Calculated properties

[GGA-PBEsol] RhGa (P213): lowest q = 0 optical phonon frequency ν_opt (minus sign if imaginary) = 111.0 cm⁻¹, mean coefficient of linear thermal expansion at T = 300 K = 9.594 ×10⁻⁶ K⁻¹, Grüneisen parameter at 300 K = 2.006, C_P(T = 300 K) = 47.82 J/(mol K), entropy (298.15 K) = 64.26 J/(mol K)
[PET-OMAD-S (machine-learned potential)] NaYS2 (R-3m), at 0.5 GPa: lowest q = 0 optical phonon frequency ν_opt (minus sign if imaginary) = 129.8 cm⁻¹, mean coefficient of linear thermal expansion at T = 300 K = 19.00 ×10⁻⁶ K⁻¹, α_⊥c(300 K) = 12.35 ×10⁻⁶ K⁻¹, linear thermal expansion coefficient parallel to the c axis at 300 K = 32.30 ×10⁻⁶ K⁻¹, Grüneisen parameter at 300 K = 1.673, C_P(T = 300 K) = 95.44 J/(mol K)
[PET-OMAD-S (machine-learned potential)] ScCuS2 (P3m1): lowest q = 0 optical phonon frequency ν_opt (minus sign if imaginary) = 111.8 cm⁻¹, mean coefficient of linear thermal expansion at T = 300 K = 13.41 ×10⁻⁶ K⁻¹, α_⊥c(300 K) = 11.36 ×10⁻⁶ K⁻¹, linear thermal expansion coefficient parallel to the c axis at 300 K = 17.51 ×10⁻⁶ K⁻¹, Grüneisen parameter at 300 K = 1.726, C_P(T = 300 K) = 92.28 J/(mol K)
[PET-OMAD-S (machine-learned potential)] C15 lanthanum dialuminide (LaAl2): lowest q = 0 optical phonon frequency ν_opt (minus sign if imaginary) = 83.21 cm⁻¹, mean coefficient of linear thermal expansion at T = 300 K = 12.28 ×10⁻⁶ K⁻¹, Grüneisen parameter at 300 K = 1.245, C_P(T = 300 K) = 71.85 J/(mol K), entropy (298.15 K) = 105.09 J/(mol K); vs measured: heat capacity = 73.71 J/(mol K) (298 K), standard entropy = 23.6 cal/(mol K) (298 K)
[PET-OMAD-S (machine-learned potential)] defect chalcopyrite cadmium thiogallate (CdGa2S4) (I-4): lowest q = 0 optical phonon frequency ν_opt (minus sign if imaginary) = 81.34 cm⁻¹, mean coefficient of linear thermal expansion at T = 300 K = 7.329 ×10⁻⁶ K⁻¹, Grüneisen parameter at 300 K = 0.527, C_P(T = 300 K) = 158.06 J/(mol K), entropy (298.15 K) = 215.11 J/(mol K); vs measured: heat capacity = 162 J/(mol K) (300 K), standard entropy = 226.1 J/(mol K) (298 K, heat capacity integration)
[GGA-PBEsol] CaPd2Ge2 (I4/mmm): lowest q = 0 optical phonon frequency ν_opt (minus sign if imaginary) = 78.03 cm⁻¹, mean coefficient of linear thermal expansion at T = 300 K = 15.56 ×10⁻⁶ K⁻¹, Grüneisen parameter at 300 K = 2.081, C_P(T = 300 K) = 124.50 J/(mol K), entropy (298.15 K) = 187.15 J/(mol K); vs measured: heat capacity = 123 J/(mol K) (ThCr2Si2-type tetragonal, single crystal, 300 K, relaxation calorimetry)
[GGA-PBEsol] beryllium (Be) (P63/mmc), under 4.5 GPa: lowest q = 0 optical phonon frequency ν_opt (minus sign if imaginary) = 481.4 cm⁻¹, mean coefficient of linear thermal expansion at T = 300 K = 8.710 ×10⁻⁶ K⁻¹, α_⊥c(300 K) = 9.612 ×10⁻⁶ K⁻¹, linear thermal expansion coefficient parallel to the c axis at 300 K = 6.906 ×10⁻⁶ K⁻¹, Grüneisen parameter at 300 K = 1.107, C_P(T = 300 K) = 15.10 J/(mol K); vs measured: Be (A3, P63/mmc) at ambient pressure: linear thermal expansion coefficient = 11 10⁻⁶/K (single crystal, along c); Be (P63/mmc) at ambient pressure: Grüneisen parameter = 1.18 (from cV/beta extrapolated to 0 K); Be (hcp, P63/mmc) at ambient pressure: linear thermal expansion coefficient = 12.3 10⁻⁶/K (in the basal plane, 293 K); Be (hexagonal, P63/mmc) at ambient pressure: linear thermal expansion coefficient = 12 10⁻⁶/K; Be (α, P63/mmc) at ambient pressure: heat capacity = 16.44 J/(mol K) (298 K)
[GGA-PBEsol] defect chalcopyrite cadmium gallium telluride (CdGa2Te4) (I-4): lowest q = 0 optical phonon frequency ν_opt (minus sign if imaginary) = 49.46 cm⁻¹, mean coefficient of linear thermal expansion at T = 300 K = 9.352 ×10⁻⁶ K⁻¹, Grüneisen parameter at 300 K = 0.668, C_P(T = 300 K) = 169.82 J/(mol K), entropy (298.15 K) = 306.67 J/(mol K)